{"formula": "LaLuO3", "sg": "P2/m", "case": "1 + 1 superlattice", "xc": "PBEsol", "hole mass (harmonic mean over directions) [m_e]": 1.773, "shear modulus (Hill average) [GPa]": 45.29, "Young's modulus (Hill average) [GPa]": 122.1, "Poisson's ratio (Hill average)": 0.347, "longitudinal speed of sound in a polycrystal [km/s]": 4.812, "transverse speed of sound in a polycrystal [km/s]": 2.326}
{"formula": "Al₅C₃N", "sg": "P6₃mc", "xc": "r2SCAN", "mean linear thermal expansion at 300 K [ppm/K]": 5.1, "mean linear thermal expansion from 300 to 1000 K [ppm/K]": 7.0, "fully quasi harmonic thermal expansion at 300 K [ppm/K]": 5.1, "mean Gruneisen parameter at 300 K": 1.09, "thermal pressure at 300 K [MPa/K]": 2.6, "zero point swelling [% of volume]": 0.89}
{"formula": "zirconium gallium antimonide (Zr₅Ga₂Sb)", "sg": "Fmmm", "case": "Sb-site Ge, 1/4 substitution", "xc": "optB88-vdW", "density of states within about 0.4 eV of the Fermi level [states/eV per atom]": 1.165}
{"formula": "TlSr3RhO6", "sg": "R-3c", "xc": "r2SCAN", "calculated least direct gap [eV]": 1.00, "calculated band gap with spin-orbit coupling [eV]": 0.88}
{"formula": "barium phosphide (BaP₂)", "sg": "P2₁/c", "xc": "r²SCAN+rVV10 and r²SCAN", "strongest infrared line [cm-1]": 151, "strongest infrared line's intensity [km/mol]": 202, "total infrared intensity [km/mol]": 608, "highest polar longitudinal frequency [cm-1]": 421}
{"formula": "GaIn3N4", "sg": "Pmn21", "xc": "LDA", "remark": "doubtful: it includes the strain energy of another functional's geometry", "energy of formation [eV per atom]": -0.34}
{"formula": "Yb-Mg-Ni compound YbMgNi₄", "sg": "F4̄3m", "xc": "r2SCAN", "net moment [μB per atom]": 0.24}
{"formula": "silver cadmium aluminum oxide (AgCd₂AlO₄)", "sg": "I4̄2m", "case": "(001) face, half a plane of Cd termination above 2 O, from the bulk band edges", "xc": "r2SCAN", "surface ionization energy [eV]": 5.00}
{"formula": "Sr-Mg-Ga compound Sr₂Mg₃Ga", "sg": "R3̄m", "xc": "r2SCAN", "states at the Fermi level per eV per atom of its element (Sr 4d)": 0.93, "states at the Fermi level per eV per atom of its element (Ga 4s)": 0.040, "states at the Fermi level per eV per atom of its element (Ga 4p)": 0.66}
{"formula": "Pm-3m RbAu(110) on Pm-3m CsPbBr3(110)", "xc": "r²SCAN+rVV10", "work of separation [J/m²]": 0.66, "shortest distance across [Å]": 2.81}
{"formula": "Ba₀.₇Nb₀.₃O₁.₄₅ on top of GaN", "xc": "r²SCAN with hybrid band edges", "remark": "a learned potential made the glass", "hole barrier [eV]": 0.288}
{"formula": "MgIn₂Te₂Se₂", "sg": "C2", "case": "electrons as charge carriers", "xc": "r²SCAN+SOC", "Seebeck coefficient at 900 K (doping 1e+18 per cm³) [μV/K]": -458, "Seebeck coefficient at 900 K (doping 1e+19 per cm³) [μV/K]": -270, "Seebeck coefficient at 900 K (doping 1e+20 per cm³) [μV/K]": -143}
{"formula": "vanadium antimonate", "sg": "I4₁md", "xc": "r2SCAN", "site moments (V) [μB]": 1.51}
{"formula": "KIF2", "sg": "P63/mmc", "case": "-3% biaxial strain in the (10-10) plane", "xc": "LDA+SOC", "lowest optical phonon at the zone centre (negative if imaginary) [cm⁻¹]": -46.21}
{"formula": "ZnTiTeO₆", "sg": "P3̄1c", "xc": "r²SCAN shifted to the HSE06 gap", "onset of direct absorption at 1 per μm [eV]": 4.39, "calculated onset above band gap [eV]": 0.27, "onset of direct absorption at 10 per μm [eV]": 4.61, "direct absorption at 589 nm [per μm]": 0.00, "efficiency of an ideal solar cell 0.5 μm thick by direct absorption [%]": 0.0}
{"formula": "Y2RhGe", "sg": "Amm2", "xc": "PBEsol", "lowest optical phonon at the zone centre (negative if imaginary) [cm⁻¹]": 83.03}
{"formula": "amorphous Ga50In43Zn7 oxide", "xc": "r²SCAN+rVV10", "remark": "a learned potential made the glass", "mean Born charge (Ga) [e]": 2.93, "mean Born charge (In) [e]": 3.24, "mean Born charge (O) [e]": -2.05, "mean Born charge (Zn) [e]": 2.14}
{"formula": "In5Ga2As7", "sg": "I-4m2", "xc": "PBEsol", "energy of formation [eV per atom]": -0.21}
{"formula": "rubidium iron technetium oxide (RbFeTc₂O₈)", "sg": "P3̄m1", "xc": "r2SCAN", "Curie temperature [K]": 303, "mean field temperature [K]": 556, "Curie Weiss temperature [K]": 556, "magnon bandwidth [meV]": 142}
{"formula": "Cs3VO4", "sg": "Imm2", "xc": "PBEsol", "energy of formation [eV per atom]": -2.20}
{"formula": "calcium ytterbium oxide (Ca₅YbO₆)", "sg": "C2/m", "xc": "r2SCAN", "absorption of a small sphere in water (400 to 700 nm) [μm²/μm³]": 4.3, "absorption of a small sphere in water (700 to 1350 nm) [μm²/μm³]": 4.9}
{"formula": "Cu2Sb-type manganese aluminum germanide", "sg": "P4/nmm", "case": "under an applied pressure of 15 GPa", "xc": "HSE06", "remark": "doubtful", "volume [Å³ per atom]": 14.1, "observed": "MnAlGe (P4/nmm) at ambient pressure: volume = 15.15 Å³/atom (diffraction)"}
{"formula": "hafnium titanium chromium nitride (HfTi₂Cr₂N₅)", "sg": "R3m", "case": "(0001) biaxial strain, ε = +2.4%", "xc": "r²SCAN+rVV10", "density of states within about 0.2 eV of the Fermi level [states/eV per atom]": 0.265, "spin polarisation near the Fermi level [%]": -11.32, "largest spin moment on one atom [μB]": 2.549}
{"formula": "Ir/CdSe (0001̄) metal-semiconductor junction", "xc": "r2SCAN", "interface energy [J/m²]": 1.67}